Calculated properties

formula & space group & case & functional & remark & result & experiment \\
\hline
Ag3(PF6)F2 & C222 & negative charge carriers (e⁻) & HSE06+SOC & - & Seebeck coefficient S at T = 300 K and doping concentration 1e+18 cm⁻³ -458 μV K⁻¹; Seebeck coefficient S at T = 300 K and doping concentration 1e+19 cm⁻³ -264 μV K⁻¹; Seebeck coefficient S at T = 300 K and doping concentration 1e+20 cm⁻³ -99 μV K⁻¹; Seebeck coefficient S at T = 300 K and doping concentration 1e+21 cm⁻³ -22 μV K⁻¹ & - \\
cesium selenocyanate & Pnma & - & r2SCAN+rVV10 shifted to the HSE06 gap & - & na(589 nm) 2.00; RI at 589 nm (along b) 1.69; c-axis refractive index at 589 nm 1.91 & - \\
h-BN & P63/mmc & +4.5% shear strain between [0001] and [1-100] & DFT (LDA) & - & lowest q = 0 optical phonon frequency ν_opt (minus sign if imaginary) 52.48 cm⁻¹ & - \\
strontium yttrium oxide & Fd-3m & - & DFT (r2SCAN) & - & max. polar LO freq. 569 cm⁻¹ & - \\
Bi3ReO8 & Ia-3 & - & hybrid DFT (HSE06) & - & mean atomic volume 14 Å³ per atom & - \\
NaCuC2 & P4/mmm & (110) surface, 7.9 Å film & PBEsol+D3(BJ) & - & valence band maximum below the vacuum level 5.2 eV & - \\
Heusler ErPd2Sn & - & - & DFT (r2SCAN) & - & electronic DOS at the Fermi energy 0.43 per eV per atom & - \\
RaCu2O4 & P4/mnc & - & Boltzmann equation in r2SCAN+U & - & κC/(κP + κC) at T = 300 K (r2SCAN+U phonon BTE) 2.97 %; κL,max/κL,min (r2SCAN+U, 300 K) 10.8; r2SCAN+U phonon thermal conductivity at 300 K in the direction of poorest heat conduction 3.17 W/(m·K); average frequency-normalised phonon broadening at 300 K at the r2SCAN+U level 2.1 %; average lattice thermal conductivity at 300 K from the Boltzmann transport equation with r2SCAN+U 13.53 W/(m·K) & - \\
KAg2CeI6 & R-3 & - & r2SCAN+U & - & ΔE_hull 52 meV per atom; mass density 4.27 g/cm3 & - \\
C8H20N6NiS2 & P-1 & - & r2SCAN+rVV10 & - & ΔE_hull 200 meV per atom; cohesive energy per atom 4.10 eV atom⁻¹; mass density 1.66 g/cm3 & - \\
BaCo(CO3)F2 & P63 & - & r2SCAN+U & - & magnitude of e²qQ/h at the Co site 75.3 MHz; Co NQR frequency ν_NQR (highest line) 16.1 MHz; EFG tensor eigenvalue Vzz for C 2.97 ×10²¹ V/m²; asymmetry parameter of the electric field gradient at C 0.00; EFG tensor eigenvalue Vzz for O 11.5 ×10²¹ V/m²; asymmetry parameter of the electric field gradient at O 0.59 & - \\
MnCoAs6 & C2/m & - & hybrid DFT (HSE06) & - & calculated electronic band gap 0.0 eV & - \\
Cu2ZnSiTe3S & Cm & - & r2SCAN+SOC & The undoped crystal's own electrons and holes change the coefficient by 10 μV/K or more up to 10¹⁸ per cm³ at 600 K and up to 10¹⁹ at 900 K, and the second set's often at heavier doping and lower temperature too. Those values, of which some even have their sign reversed, hang on the gap, and on giving electrons and holes the same relaxation time. r2SCAN usually makes a gap too narrow. HSE06 gives these bands a gap of 1.02 eV & thermopower S (undoped, T = 300 K) -142 μV K⁻¹; thermopower S (undoped, T = 600 K) -124 μV K⁻¹; thermopower S (undoped, T = 900 K) -108 μV K⁻¹ & - \\
SrCrPu2N4 & Cmcm & - & DFT (r2SCAN) & - & Fermi-level density of states g(EF) in the presence of SOC 0.48 per eV per atom & - \\
zinc metavanadate & Amm2 & at p = 4 GPa & hybrid DFT (HSE06) & - & calculated Eg^dir 3.288 eV & ZnV2O6 (C2/m) at ambient pressure: smallest direct gap = 2.6 eV (powder, diffuse reflectance) \\
amorphous Sn45Zn21Ga20Zr14 oxide & - & - & r2SCAN+rVV10 & a learned potential made the glass; this method failed its lab check; its conductivities tend to be low & thermal conductivity at 100 K from Allen-Feldman theory 0.465 W/(m·K); thermal conductivity at 150 K from Allen-Feldman theory 0.632 W/(m·K); thermal conductivity at 200 K from Allen-Feldman theory 0.748 W/(m·K); thermal conductivity at 250 K from Allen-Feldman theory 0.828 W/(m·K); thermal conductivity at 400 K from Allen-Feldman theory 0.954 W/(m·K); thermal conductivity at 500 K from Allen-Feldman theory 0.993 W/(m·K) & - \\
Mg2YPd3 & P4/mmm & - & DFT (PBEsol) & without LO-TO splitting & ω_max(Γ) 304 cm⁻¹ & - \\
RuAsTe & P21/c & - & hybrid DFT (HSE06) & - & calculated direct gap Eg^dir 1.85 eV; calculated Eg^SOC 1.60 eV; calculated direct band gap with SOC 1.83 eV & - \\
La2ZrPt3Si4 & P-4m2 & - & DFT (r2SCAN) & - & Fermi-level density of states g(EF) in the presence of SOC 0.38 per eV per atom; E_coh (SOC) 5.85 eV atom⁻¹ & - \\
zinc bromide & I41/acd & bromine interstitial (Br_i) & r2SCAN+rVV10 with HSE06 band edges & - & E(1+/0) - E_VBM 1.83 eV; E_CBM - E(1+/0) 2.68 eV; E(0/1−) - E_VBM 2.12 eV; E_CBM - E(0/1−) 2.39 eV & - \\
RbNa2BO3 & Pmmn & boron interstitial (B_i) & r2SCAN with HSE06 band edges & further charges may be stable & E(0/1−) - E_VBM 4.69 eV & - \\
HgAsP & Cm & - & hybrid DFT (HSE06) & - & calculated monolayer band gap 0.84 eV & - \\
RbK3H4 & I4/mmm & - & DFT (r2SCAN) & - & valence-band separation Ev1 − Ev2 0.06 eV & - \\
Ga2AlInSe2S2 & P3m1 & 1 + 1 superlattice & MGGAC & - & directional harmonic mean hole mass ⟨1/mh*⟩⁻¹ 0.635 mₑ & - \\